Computed values

| Compound | Space group | Case | expt. | Functional | Remark | Result |
|---|---|---|---|---|---|---|
| Pd20Te7 | R-3 | - | - | DFT (LDA) | - | density of states within about 0.4 eV of the Fermi level 0.457 states/eV per atom |
| O5PdRaSr2 | Immm, #71 | - | - | DFT (PBEsol) | - | density of states within about 0.4 eV of the Fermi level 0.481 states/eV per atom |
| Al2Pt4ScY | P-6m2, #187 | - | - | SCAN+rVV10 | - | density of states within about 0.4 eV of the Fermi level 0.470 states/eV per atom |
| ordered Hf0.5Zr0.5V5 | C2/m, #12 | - | - | r2SCAN+SOC | - | density of states within about 0.4 eV of the Fermi level 1.561 states/eV per atom |
| CuPdRhTi | Pmmm, #47 | - | - | AM05 | - | density of states within about 0.4 eV of the Fermi level 0.402 states/eV per atom |
| Pt3S8W | P-3m1, #164 | - | - | DFT (LDA) | doubtful: it relaxed to a cell whose proportions differ from the given one's by over 8% | density of states within about 0.4 eV of the Fermi level 0.218 states/eV per atom |
| 6R-TaS2 | R3m | Pb substituting for Ta (site 2 of 2), 1 in 8 | - | DFT (LDA) | - | density of states within about 0.4 eV of the Fermi level 0.450 states/eV per atom |
| NiPt3Si8 | Pm-3m | +2.4% biaxial strain in the (110) plane | - | AM05 | - | density of states within about 0.4 eV of the Fermi level 0.339 states/eV per atom; mean in-plane stress, positive in tension 4.232 GPa |
| GeMnSc | Pnma, #62 | - | - | HISS | not the ground state | density of states within about 0.4 eV of the Fermi level 0.317 states/eV per atom; spin polarisation near the Fermi level -76.22 %; largest spin moment on one atom 4.298 μB; energy relative to the P-62m structure -0.01 meV/atom |
| Cl6TcTl2 | Fm-3m, #225 | neutral antisite technetium on the thallium sublattice (Tc_Tl), supercell size: 36 atoms | - | DFT (r2SCAN) | doubtful: the average over energy may be far from the value at the Fermi level itself, and can even change the other way | density of states within about 0.4 eV of the Fermi level 0.949 states/eV per atom |
| In3GaPSb3 | R3m | - | - | DFT (LDA) | - | density of states within about 0.4 eV of the Fermi level 0.073 states/eV per atom |
| C8NbSi7 | P-4m2, #115 | - | - | DFT (PBEsol) | - | density of states within about 0.4 eV of the Fermi level 0.260 states/eV per atom |
| Pd12VY3 | P4/mmm, #123 | neutral vacant yttrium site (Va_Y) (site 2 of 2), supercell size: 32 atoms | - | DFT (r2SCAN) | - | density of states within about 0.4 eV of the Fermi level 0.669 states/eV per atom |
| ordered Zr0.25Ti0.75Si0.875Ge0.125 | Cm, #8 | - | - | OFR2 | - | density of states within about 0.4 eV of the Fermi level 0.399 states/eV per atom |
| Zr3Sb4 | I4/mmm | Si substituting for Sb (next to 4 Sb and 6 Zr), 12.5% Si | - | DFT (PBEsol) | - | density of states within about 0.4 eV of the Fermi level 0.488 states/eV per atom |
| CoMn5Sn6 | Immm, #71 | - | - | BEEF-vdW | - | density of states within about 0.4 eV of the Fermi level 0.597 states/eV per atom; spin polarisation near the Fermi level -37.66 %; largest spin moment on one atom 2.299 μB |
| Yb7Au3 | P63mc | neutral Yb interstitial, 40-atom cell | - | r2SCAN+rVV10 | doubtful: the average over energy may be far from the value at the Fermi level itself, and can even change the other way | density of states within about 0.4 eV of the Fermi level 5.735 states/eV per atom |
| Au2Nb | P6/mmm, #191 | antimony dopant on a niobium site (Sb_Nb), x_Sb = 11.1% | - | r2SCAN+SOC | - | density of states within about 0.4 eV of the Fermi level 0.455 states/eV per atom |
| alpha-Ti | P63/mmc | Zn substituting for Ti, 1 in 36 | - | HISS | - | density of states within about 0.4 eV of the Fermi level 0.576 states/eV per atom |
| Co3Ga2GeSn | C2/c, #15 | ferromagnetic | - | BEEF-vdW | - | density of states within about 0.4 eV of the Fermi level 0.584 states/eV per atom; spin polarisation near the Fermi level -5.96 %; largest spin moment on one atom 0.559 μB |
| AgAuSn8 | C222, #21 | - | - | vdW-DF | - | density of states within about 0.4 eV of the Fermi level 0.493 states/eV per atom; energy of mixing from AuSn4 and AgSn4 in the Ccce structure 0.224 meV/atom |
| HfInZr6 | P4/mmm, #123 | neutral indium interstitial (In_i), supercell size: 32 atoms | - | HSE12 | - | density of states within about 0.4 eV of the Fermi level 0.767 states/eV per atom |
| awaruite (FeNi3) | - | - | ordered moment = 2.97 μB (for Fe, neutron diffraction) | AM05 | - | density of states within about 0.4 eV of the Fermi level 0.905 states/eV per atom; spin polarisation near the Fermi level -60.88 %; largest spin moment on one atom 2.834 μB |
| AuMgY4Zn2 | R-3m, #166 | neutral vacant magnesium site (Va_Mg), supercell size: 32 atoms | - | DFT (r2SCAN) | - | density of states within about 0.4 eV of the Fermi level 0.745 states/eV per atom |
| Hf7TiC6N2 | Cm | neutral N vacancy (site 1 of 2), 32-atom cell | - | HSE12s | - | density of states within about 0.4 eV of the Fermi level 0.151 states/eV per atom |
| Li2ZnSi | P-3m1 | Al substituting for Zn, 1 in 18 | - | DFT (r2SCAN) | - | density of states within about 0.4 eV of the Fermi level 0.074 states/eV per atom |
| Ag13Pd3 | Amm2, #38 | lithium dopant on a palladium site (Li_Pd) (next to 11 Ag and 1 Pd), substitution level 1/6 | - | r2SCAN+D3(BJ) | - | density of states within about 0.4 eV of the Fermi level 0.250 states/eV per atom |
| L10 MnPd | P4/mmm | -2.25% uniaxial strain along [110] | unstrained MnPd (CuAuI type, P4/mmm): ordered moment = 4.4 μB (for Mn, 298 K, neutron diffraction) | SCAN | - | density of states within about 0.4 eV of the Fermi level 0.435 states/eV per atom; largest spin moment on one atom 4.173 μB |
| AlB2-type NbB2 | P6/mmm | - | - | DFT (r2SCAN) | - | density of states within about 0.4 eV of the Fermi level 0.305 states/eV per atom |
| InSnSb | Cm | - | - | DFT (r2SCAN) | - | density of states within about 0.4 eV of the Fermi level 0.407 states/eV per atom |
| Rh4AlGaSi4 | C2/m | - | - | DFT (LDA) | - | density of states within about 0.4 eV of the Fermi level 0.248 states/eV per atom |
| AuNbSb3Ta | I212121, #24 | - | - | DFT (LDA) | - | density of states within about 0.4 eV of the Fermi level 0.534 states/eV per atom |